Crystal & Space group & Case & lab value & Method & Remark & Result \\
\hline
Ta4Mo & I4/m & - & - & r2SCAN & - & density of states N(E) averaged over approximately E$_{F}$ ± 0.2 eV 0.980 states/eV per atom \\
NH$_{4}$Al(CO$_{3}$)(OH)$_{2}$ & Pnma & - & - & r²SCAN+rVV10 & - & r.m.s. amplitude of vibration of nitrogen parallel to the a axis at 298 K 0.114 angstrom; N rms displacement from equilibrium along b, ⟨u_b²⟩^(1/2), at 298 K 0.138 angstrom; rms displacement of N along c at 298 K 0.116 angstrom; r.m.s. amplitude of vibration of hydrogen parallel to the a axis at 298 K 0.168 angstrom; H rms displacement from equilibrium along b, ⟨u_b²⟩^(1/2), at 298 K 0.179 angstrom; rms displacement of H along c at 298 K 0.164 angstrom \\
ordered InP$_{0.8}$As$_{0.2}$ & Imm2 & - & - & GFN1-xTB (tight binding) & - & modulus of rigidity (Hill average) 23.24 GPa; isotropic Young's modulus in the Voigt–Reuss–Hill (VRH) scheme 62.25 GPa; polycrystalline Poisson's ratio ν (Hill average) 0.339; H$_{V}$ (empirical estimate) 3.510 GPa; longitudinal wave speed c$_{L}$ in a polycrystal 4.471 km s⁻¹; S-wave velocity of the polycrystalline material 2.206 km s⁻¹ \\
Al4TaNb3O16 & P2 & - & - & r2SCAN & - & incompressibility 254 GPa \\
LaRhPtGe2 & P4/nmm & - & - & r2SCAN & - & rigidity modulus 57.8 GPa; elastic modulus (E) 152 GPa; Poisson's coefficient ν 0.32; density 10.2 g/cm^3; bulk modulus 140 GPa; universal anisotropy index A^U 0.22 \\
Ga & Cmce & - & mean speed of sound = 2.965 km/s (single crystal, 4.2 K), Debye temperature = 317 K (orthorhombic (α), 0 K) & r2SCAN & metallic, and in good metals electrons carry most of the heat & K/μ 1.53; v$_{l}$ 4.45 km s⁻¹; shear wave velocity 2.63 km s⁻¹; Debye-averaged speed of sound 2.92 km s⁻¹; θ$_{Debye}$ 324 K; amorphous limit of the lattice thermal conductivity 0.75 W m-1 K-1 \\
Ca$_{5}$MgSe$_{6}$ & C2/m & - & - & r²SCAN+rVV10 & - & elastic tensor component C$_{44}$ 42.6 GPa; elastic tensor component C$_{55}$ 43.2 GPa; elastic tensor component C$_{66}$ 36.8 GPa; elastic tensor component C$_{15}$ -8.7 GPa; elastic tensor component C$_{25}$ 8.1 GPa; elastic tensor component C$_{35}$ -0.3 GPa \\
ordered BaTe$_{0.5}$Se$_{0.5}$ & R$\bar{3}$m & valence-band holes & - & r²SCAN + spin-orbit coupling & - & maximum PF/τ at 300 K with a Seebeck coefficient of at least 100 μV/K in magnitude 5.4 ×10¹⁰ W/(m K² s) \\
P$\bar{4}$m2 AlInP$_{2}$(112) [zincblende (110)] covered by Pm$\bar{3}$m ScPt(110) & - & - & - & r²SCAN+rVV10 & this method failed a lab check: work of separation & interfacial work of separation 2.01 J/m^2 \\
BaAl$_{4}$ & I4/mmm & - & - & r2SCAN & - & plasma frequency 3.9 eV; rms Fermi velocity 0.77 ×10⁶ m/s; DOS at E$_{F}$ summed over both spin channels 0.24 per eV per atom; total e–ph coupling constant 0.31; transport EPC parameter 0.34; phonon energy ħω where cumulative λ$_{tr}$(ω) reaches λ$_{tr}$/2 15 meV \\
HfPd$_{2}$NiGe$_{2}$ & P$\bar{4}$m2 & - & - & PBEsol & - & lattice parameter a 3.785 angstrom; cell parameter along the c axis 6.626 angstrom; density 10.41 g/cm^3; average nearest-neighbour interatomic distance 2.587 angstrom \\
Sr$_{2}$N & R$\bar{3}$m & cell parameters taken from Ca$_{2}$N & - & r2SCAN & - & density of states N(E) averaged over approximately E$_{F}$ ± 0.2 eV 0.324 states/eV per atom; average v$_{F}$ 4.516 10⁵ m/s \\
MgSbF5 & P21/c & at 300 K & - & r2SCAN & - & a-axis phonon thermal conductivity κ$_{ph}$ 2.2 W m-1 K-1; phonon thermal conductivity along b 1.8 W m-1 K-1; lattice thermal conductivity along the c axis 1.8 W m-1 K-1 \\
FeCoNiZn & F$\bar{4}$3m & - & - & r2SCAN & - & wavelength of the reflectance dip 610 nm; reflectance at the dip 54 % \\
Sc$_{4}$HfIn$_{5}$ & P4/mmm & - & - & r2SCAN & - & incompressibility 79 GPa \\
Zn$_{3}$Al$_{4}$ & P6/mmm & - & - & r2SCAN & - & free-carrier plasma energy without interband screening 9.53 eV; unscreened plasma energy (minimum over polarisation directions) 9.07 eV; lowest plasmon excitation energy 14.43 eV; −ε′/ε″ (633 nm) 2.2; solar absorptance at zero transmittance 11 %; VLT (10 nm film) 8 % \\